Computed values

LiAlMo2O8 in P-1, holes by HSE06 + spin-orbit coupling (remark: The holes are so heavy that they may hop rather than move in bands, which the calculation assumes) -> S (600 K, doping 1e+18 cm⁻³) 851 uV/K, S (600 K, doping 1e+19 cm⁻³) 653 uV/K, S (600 K, doping 1e+20 cm⁻³) 455 uV/K, S (600 K, doping 1e+21 cm⁻³) 257 uV/K
Gd2Si2O7 in C2/m, monoclinic by HSE -> atomic volume 13.5 Å3/atom [lab value: Gd2Si2O7 (P-1): volume = 12.29 Å³/atom (diffraction)]
TlAgCuBr3 in P2_1/m, monoclinic by r²SCAN+rVV10 -> zz component of the Tl electric-field-gradient tensor in its principal axis system -5.22 ×10²¹ V/m², EFG asymmetry (Tl) 0.77, zz component of the Ag electric-field-gradient tensor in its principal axis system 1.30 ×10²¹ V/m², EFG asymmetry (Ag) 0.23, zz component of the Cu electric-field-gradient tensor in its principal axis system -1.24 ×10²¹ V/m², EFG asymmetry (Cu) 0.01
Ag5Te2Cl in C2/m, monoclinic by GGA-PBEsol (remark: doubtful: it relaxed to a cell whose proportions differ from the given one's by over 8%) -> minimum optical phonon frequency ω_min at the Γ point (imaginary modes negative) -32.04 1/cm
cubic NiO by HSE -> B (HSE06) 212 GPa, shear modulus (HSE06) 108 GPa, elastic modulus E at the HSE06 level 276 GPa [lab value: bulk modulus = 199 GPa (bunsenite, 298 K, isothermal), shear modulus = 90.77 GPa (single crystal, 298 K), Young's modulus = 231.9 GPa (single crystal, 298 K)]
Zr in R-3m, rhombohedral, spin-orbit: if heavy by linear response in r²SCAN -> electron-phonon mass enhancement parameter λ 1.15 [lab value: Zr (hcp, P63/mmc): electron–phonon coupling constant = 0.41]
Lu3RuO7 in Amm2, orthorhombic by r²SCAN -> theoretical minimum direct band gap 1.19 eV
rock-salt ThP(100) with a tetragonal Sn(110) overlayer by r²SCAN+rVV10 -> work of separation 1.20 J m⁻², d_min (film–substrate) 3.27 Å, work function difference (film minus the substrate) 1.63 eV
trigonal AgScSe2(10-10) with an ε-GaSe(0001) overlayer by r²SCAN+rVV10 -> work of separation 0.245 J m⁻², d_min (film–substrate) 3.62 Å, interfacial dipole energy -0.185 eV
V2O5 in C2/m, monoclinic, temperature: 300 by HSE -> BTE-calculated κ_latt in the direction of easiest heat flow at room temperature (DFT-HSE06) 5.37 W m-1 K-1, isotropic average of κl at room temperature in the absence of isotopic disorder (HSE06 Boltzmann transport calculation) 3.35 W m-1 K-1, 4ph share of the total scattering rate of heat-carrying phonons at room temperature (HSE06 phonon BTE) 32.3 %, phonon mean free path at 50% cumulative lattice thermal conductivity at room temperature (BTE, HSE06) 4.8 nm
La3ScIn4 in P4/mmm, tetragonal by r²SCAN -> imaginary part of the interband dielectric function at 0.5 eV 58, imaginary part of the interband dielectric function at 0.75 eV 49, imaginary part of the interband dielectric function at 1 eV 39, imaginary part of the interband dielectric function at 1.25 eV 33, imaginary part of the interband dielectric function at 1.5 eV 28, imaginary part of the interband dielectric function at 2 eV 21
RuAsP in P2/m, monoclinic by r²SCAN -> phonon free energy at 50 K 47 meV atom⁻¹, phonon free energy at 100 K 46 meV atom⁻¹, phonon free energy at 200 K 35 meV atom⁻¹, phonon free energy at 298 K 16 meV atom⁻¹, phonon free energy at 600 K -85 meV atom⁻¹, phonon free energy at 1000 K -277 meV atom⁻¹
SnSO4 in Pnma by r²SCAN -> atomic volume 14.9 Å3/atom [lab value: volume = 13.87 Å³/atom (diffraction)]
Fe4Ni3 in P6/mmm by r²SCAN + spin-orbit coupling -> orbital moment per Ni atom (M ∥ c) 0.036 Bohr magnetons, Ni orbital magnetic moment (spin quantization axis along a) 0.047 Bohr magnetons
Tl2PbIn2Br6 in C2/m by r²SCAN+rVV10 shifted to the HSE06 gap -> n(589 nm) at 24° from c 2.40, refractive index nb at 589 nm 2.40, refractive index at 589 nm for light polarized at 39° to a 2.49
Fe5In in Cmmm by PBEsol+DMFT -> maximum dynamically screened moment of a d shell in the paramagnetic state 2.317 Bohr magnetons, largest instantaneous d-shell magnetic moment 2.622 Bohr magnetons
Mg3TaIr4 in P4/mmm, tetragonal by r²SCAN, from the Fermi surface -> mean plasma energy ħω_p 5.20 eV
YSnTe3 in C2/m, monoclinic by r²SCAN+rVV10 -> density of states at the Fermi level with spin-orbit coupling 0.07 per eV per atom
KEuSiS4 in P21, on the r2SCAN structure by HISS -> theoretical VBM–CBM gap 1.88 eV [lab value: band gap = 1.72 eV]
Sr2IrO5 in Pnma, orthorhombic by r²SCAN -> me* along b 1.8 m₀, electron effective mass along a 3.3 m₀
Sr2TiIrO6 in C2/m, monoclinic by r²SCAN -> mean atoms-in-molecules (AIM) charge on Sr 1.64 e, mean atoms-in-molecules (AIM) charge on Ti 2.29 e, mean atoms-in-molecules (AIM) charge on Ir 1.81 e, mean atoms-in-molecules (AIM) charge on O -1.23 e
interface between Mo(110) and Sr-terminated SrHfO3(010) by r²SCAN+rVV10 -> interfacial distance 2.41 Å
SmPd2Al3 in P6/mmm by RPBE -> atomic volume 18.5 Å3/atom [lab value: volume = 17.76 Å³/atom (diffraction)]
Cu2PdF8 in C2/m by HSE -> largest unsigned sphere-projected magnetic moment among copper sites 0.80 Bohr magnetons, largest unsigned sphere-projected magnetic moment among fluorine sites 0.12 Bohr magnetons
Ag(XeF2)2(PF6) in I4/mcm, electrons by r²SCAN + spin-orbit coupling -> highest power factor normalised by the relaxation time at room temperature 8.7 ×10¹⁰ W/(m K² s), highest power factor normalised by the relaxation time at 600 K 21 ×10¹⁰ W/(m K² s), highest power factor normalised by the relaxation time at 900 K 29 ×10¹⁰ W/(m K² s)
Mg2Ag4Zn in Cmmm, orthorhombic by r²SCAN -> reflectance at 450 nm 72 %, reflectance at 550 nm 71 %, reflectance at 633 nm 83 %, reflectance at 650 nm 85 %
LaYMgZn in F-43m by r²SCAN -> bare Drude plasma energy 3.02 eV, energy of the lowest plasmon mode 5.08 eV, −ε1/ε2 at 633 nm 0.12, solar absorptance at zero transmittance 43 %, visible light transmittance of a 10 nm film 26 %, average interband contribution to Im(ε) in the 800–2500 nm range 31
BaRuO4 in P2_1/c, monoclinic by r²SCAN shifted to the HSE06 gap -> refractive index nb at 589 nm 2.09, refractive index at 589 nm approximately along c* 2.14, refractive index at 589 nm for light polarized at 6° to a 2.27
C15 HfMo2 by r²SCAN -> elastic modulus c11 288 GPa, elastic modulus c12 164 GPa, elastic modulus c44 77.7 GPa
MgAlO(BO3) in C2/m by r²SCAN -> ΔEf -2.80 eV per atom
beta-brass (CuZn) in Pm-3m, cubic, XPS Cu 2p signal, reference: copper, in space group 225 by r²SCAN -> core-level binding energy referenced to the Fermi level 933.37 eV, core-level shift (CLS) 0.67 eV, initial-state CLS 0.46 eV, screening contribution to the core-level shift 0.20 eV
cubic In2O3, In-site Mo next to In-site Si by HSE -> total magnetization for charge state q = +4 0 Bohr magnetons, total magnetization for charge state q = +3 1 Bohr magnetons, total magnetization for charge state q = +2 2 Bohr magnetons